How well do first-principles methods describe AlB2-type MgB2 (P6/mmm)?

### Heat capacity at 300 K
| source | value | notes |
|---|---|---|
| DFT-PBEsol | 49.26 J/(K mol MgB2) | calculated |
| r²SCAN, quasi-harmonic to first order, at constant pressure, with the electrons' part, if any | 49.5 J/(K mol MgB2) | calculated |
| PET-OMAD-S (machine-learned potential) | 48 J/(K mol MgB2) | calculated |
| PBEsol, quasi-harmonic to first order, at constant pressure, with the electrons' part, if any | 49.8 J/(K mol MgB2) | calculated |
| DFT-r2SCAN | 48.69 J/(K mol MgB2) | calculated |
| DFT (LDA) | 48.45 J/(K mol MgB2) | calculated |
| experiment | 11.43 cal/(mol K) | heat capacity, 293 K |
| experiment | 48 J/(mol K) | heat capacity, 300 K |
| experiment | 47.8 J/(mol K) | heat capacity, 298 K |
| experiment | 48.09 J/(mol K) | heat capacity, 298.81 K, corrected for impurities |

### Plasma energy
| source | value | notes |
|---|---|---|
| r²SCAN+D3(BJ) | 7.195 eV | calculated |
| DFT-PBE | 7.027 eV | calculated |
| PW91 | 7.014 eV | calculated |
| DFT-PBEsol | 7.125 eV | calculated |
| DFT (LDA) | 7.189 eV | calculated |
| r²SCAN, from the optical spectrum | 7.1 eV | calculated |
| r²SCAN, from the Fermi surface | 7.11 eV | calculated |
| DFT-r2SCAN | 7.1 eV | calculated |
| r²SCAN+SOC | 7.095 eV | calculated |
| r²SCAN+rVV10, from the Fermi surface | 7.15 eV | calculated |
| AM05 | 7.158 eV | calculated |
| experiment | 6.3 eV | in the basal plane, 295 K, ellipsometry and reflectivity |

### Shear modulus
| source | value | notes |
|---|---|---|
| r²SCAN+D3 | 133 GPa | calculated |
| MACE-MPA-0 (machine-learned potential) | 113.1 GPa | calculated |
| vdW-DF2 | 107 GPa | calculated |
| r²SCAN+D4 | 131 GPa | calculated |
| DFT-r2SCAN | 128 GPa | calculated |
| PBE0 | 127 GPa | calculated |
| PET-OMAD-S (machine-learned potential) | 121.8 GPa | calculated |
| HSEsol | 129 GPa | calculated |
| DFT-PBEsol | 123.6 GPa | calculated |
| DFT (LDA) | 130.2 GPa | calculated |
| r²SCAN+rVV10 | 129 GPa | calculated |
| DFT-HSE06 | 127 GPa | calculated |
| DFT-PBE | 118 GPa | calculated |
| MS2 | 125 GPa | calculated |
| experiment | 115.6 GPa | polycrystal, 295 K, resonant ultrasound spectroscopy |
| experiment | 115.3 GPa | ceramic, resonant ultrasound spectroscopy |

### Volume
| source | value | notes |
|---|---|---|
| HSE06+D3 | 9.17 Å³/atom | calculated |
| r²SCANh | 9.51 Å³/atom | calculated |
| DFT-PBEsol | 9.48 Å³/atom | calculated |
| DFT (LDA) | 9.22 Å³/atom | calculated |
| DFT-HSE06 | 9.52 Å³/atom | calculated |
| DFT-r2SCAN | 9.548 Å³/atom | calculated |
| vdW-DF3-opt2 | 9.519 Å³/atom | calculated |
| r²SCAN, at 300 K with vibrations | 9.7 Å³/atom | calculated |
| TM | 9.346 Å³/atom | calculated |
| PET-OMATPES (a learned potential that was trained on r²SCAN), at its own relaxed structure and not DFT's | 9.54 Å³/atom | calculated |
| mBEEF | 9.438 Å³/atom | calculated |
| MACE-MPA-0 (a learned potential that was trained on PBE), at its own relaxed structure and not DFT's | 9.46 Å³/atom | calculated |
| r²SCAN+SOC | 9.548 Å³/atom | calculated |
| PBEsol, at 300 K with vibrations, on the crystal relaxed again in that | 9.63 Å³/atom | calculated |
| experiment | 9.68 Å³/atom | diffraction |

### Formation energy
| source | value | notes |
|---|---|---|
| PBE0 | -0.115 eV/atom | calculated |
| DFT-HSE06 | -0.125 eV/atom | calculated |
| LAK | -0.145 eV/atom | calculated |
| DFT (LDA) | -0.158 eV/atom | calculated |
| DFT-PBEsol | -0.134 eV/atom | calculated |
| vdW-DF-cx | -0.162 eV/atom | calculated |
| MACE-MPA-0 (machine-learned potential) | -0.145 eV/atom | calculated |
| RPBE | -0.122 eV/atom | calculated |
| BEEF-vdW | -0.123 eV/atom | calculated |
| DFT-PBE | -0.131 eV/atom | calculated |
| HSE06+D3 | -0.192 eV/atom | calculated |
| DFT-r2SCAN | -0.182 eV/atom | calculated |
| MS2 | -0.162 eV/atom | calculated |
| vdW-DF2 | -0.144 eV/atom | calculated |
| experiment | -55.66 kJ/mol, or -0.1923 eV/atom | formation enthalpy, calorimetry |
| experiment | -13.3 kcal/mol, or -0.192 eV/atom | formation enthalpy, 298 K |
| experiment | -51.5 kJ/mol, or -0.178 eV/atom | formation enthalpy, calorimetry |

### Young's modulus
| source | value | notes |
|---|---|---|
| MACE-MPA-0 (machine-learned potential) | 274.7 GPa | calculated |
| DFT-HSE06 | 298 GPa | calculated |
| DFT-r2SCAN | 300 GPa | calculated |
| r²SCAN+D4 | 308 GPa | calculated |
| PBE0 | 299 GPa | calculated |
| HSE06+D3 | 325 GPa | calculated |
| BEEF-vdW | 286 GPa | calculated |
| DFT-PBE | 280 GPa | calculated |
| DFT-PBEsol | 291.9 GPa | calculated |
| DFT (LDA) | 307.5 GPa | calculated |
| revPBE+D3 | 317 GPa | calculated |
| rev-vdW-DF2 | 284 GPa | calculated |
| r²SCAN+rVV10 | 302 GPa | calculated |
| optB86b-vdW | 284 GPa | calculated |
| experiment | 385 GPa | single crystal, 60 mN load, inclusion grains in sintered sample, nanoindentation |

### Resistivity at 300 K
| source | value | notes |
|---|---|---|
| DFT-r2SCAN | 6.474 μΩ cm | calculated |
| DFT-PBEsol | 5.77 μΩ cm | calculated |
| experiment | 10 μΩ cm | AlB2 type, 300 K, clean sample |
| experiment | 16 μΩ cm | single crystal, 270 K, approximate |
| experiment | 8 μΩ cm | AlB2 type, 273 K |

### Lattice constant c
| source | value | notes |
|---|---|---|
| DFT-PBE | 3.516 Å | calculated |
| DFT-PBEsol | 3.5 Å | calculated |
| PBE0 | 3.49 Å | calculated |
| DFT (LDA) | 3.455 Å | calculated |
| r²SCAN0 | 3.485 Å | calculated |
| DFT-HSE06 | 3.479 Å | calculated |
| optB86b-vdW | 3.506 Å | calculated |
| revPBE | 3.55 Å | calculated |
| DFT-r2SCAN | 3.506 Å | calculated |
| MS2 | 3.486 Å | calculated |
| revPBE+D3 | 3.443 Å | calculated |
| PBE+D3 | 3.469 Å | calculated |
| r²SCANh | 3.487 Å | calculated |
| r²SCAN+D3 | 3.488 Å | calculated |
| experiment | 3.523 Å | polycrystal, XRD Rietveld refinement |
| experiment | 3.524 Å | polycrystal |
| experiment | 3.524 Å | powder, 298 K, X-ray diffraction |
| experiment | 3.52 Å | polycrystal, from 98% crystalline boron |

### Electron-phonon coupling
| source | value | notes |
|---|---|---|
| linear response in r²SCAN | 0.67 | calculated |
| DFT-PBEsol | 0.593 | calculated |
| linear response in PBEsol | 0.58 | calculated |
| DFT-r2SCAN | 0.683 | calculated |
| experiment | 0.89 | polycrystal, 87.7% dense, by McMillan's formula, McMillan formula with Tc = 39 K |
| experiment | 0.9 | by McMillan's formula, from measured Tc and average phonon energy, mu* = 0.1 assumed |

### Lattice constant a
| source | value | notes |
|---|---|---|
| DFT (LDA) | 3.039 Å | calculated |
| r²SCAN-L | 3.063 Å | calculated |
| PBE0 | 3.074 Å | calculated |
| rVV10 | 3.076 Å | calculated |
| DFT-r2SCAN | 3.069 Å | calculated |
| DFT-PBEsol | 3.063 Å | calculated |
| revPBE+D3 | 3.036 Å | calculated |
| r²SCAN+D3 | 3.055 Å | calculated |
| DFT-HSE06 | 3.072 Å | calculated |
| DFT-PBE | 3.076 Å | calculated |
| PBE+D3 | 3.047 Å | calculated |
| MS2 | 3.066 Å | calculated |
| SCAN | 3.062 Å | calculated |
| optB86b-vdW | 3.076 Å | calculated |
| experiment | 3.084 Å | AlB2 type |
| experiment | 3.083 Å | 295 K, powder XRD |
| experiment | 3.08 Å | - |
| experiment | 3.086 Å | hexagonal AlB2-type, ceramic, X-ray diffraction |